At the DFT (r2SCAN) level, Bi₂Mn₂O₇ in Fd3̄m shows a volume per atom of 12 Å^3/atom. At the r²SCAN+rVV10 level, Sr₈Bi₄H₂O in I4/mmm shows a volume per atom of 29 Å^3/atom. According to r²SCAN+rVV10, LaTiNO₂ in I2₁2₁2₁ ((001) plane strained biaxially by +3%) has a volume per atom of 13 Å^3/atom. At the r²SCAN+rVV10 level, Cs2NbI2Br4 in I4/mmm shows a volume per atom of 37 Å^3/atom. According to r²SCAN+rVV10, Bi₃AsTe₃S₃ in R3m has a volume per atom of 29 Å^3/atom. At the r²SCAN+D3(BJ) level, Y₃Se₂SF₃ in R32 shows a volume per atom of 18 Å^3/atom. At the B1WC level, Hg₂GeSiAs₄ in I4̄ (-2% strain applied along the [001] axis) shows a volume per atom of 24 Å^3/atom. At the DFT (r2SCAN) level, La₃Ir₂Si₂ in Cmcm shows a volume per atom of 22 Å^3/atom. According to DFT-PBEsol, Sr₂MgBi₂ in Cmc2₁ has a volume per atom of 35 Å^3/atom. At the r²SCAN+rVV10 level, RbNaZrS3 in C2/c shows a volume per atom of 27 Å^3/atom. At the PBE0 level, Bi2O2Se in I4/mmm shows a volume per atom of 18 Å^3/atom. When it is measured, the volume is 18.49 Å³/atom (diffraction). According to DFT (r2SCAN), a random substitutional alloy of ScₓV₁₋ₓN (x = 0.25) in Fm3̄m has a volume per atom of 9 Å^3/atom.